First-principles data

Formula & Symmetry & Case & Theory & Result & lab value \\
\hline
zincblende InP & F-43m & -1.5% biaxial strain in the (111) plane & DFT (PBEsol) & bulk elastic modulus 74 GPa & unstrained InP (F-43m): bulk modulus 71.1 GPa \\
CdMnCl4 & C2/m & free-standing 2D crystal, 2 layers & rev-vdW-DF2 & energy of cleavage 0.21 J/m² & - \\
NiAs-type SnCu & - & -2.4% biaxial strain in the (0001) plane & DFT (PBEsol) & (ρλ)_ab 8.223 10⁻¹⁶ Ω m²; c-axis resistivity–mean free path product 10.49 10⁻¹⁶ Ω m²; E_strained − E_unstrained 13.06 meV per atom; mean in-plane stress σ∥ (positive = tensile) -4.614 GPa & - \\
ScGeSbO6 & P321 & - & r2SCAN meta-GGA & formation enthalpy -2.27 eV/atom & - \\
ScMn2B2 & I4/mmm & - & r2SCAN meta-GGA & density ρ 5.33 g/cc; ΔE vs. competing phases 53 meV per atom; E_coh 5.06 eV/atom; electronic density of states at the Fermi level N(EF) 0.39 per eV per atom & - \\
BeTe & F-43m & +2.25% biaxial strain in the (001) plane, other dimensions held & DFT (PBEsol) & average nearest-neighbor distance 2.467 Å; smallest first-neighbour distance of tellurium 2.467 Å; distance from Te to its farthest first-shell neighbor 2.467 Å & - \\
Cs2CdZnCl6 & Fm-3m & - & HSE06 hybrid DFT & computed direct gap Eg^dir 3.13 eV & - \\
SbI3 & R-3 & - & HSE06+D3 & average volume per atom 38.7 Å^3/atom & volume 42.20 Å³/atom (diffraction) \\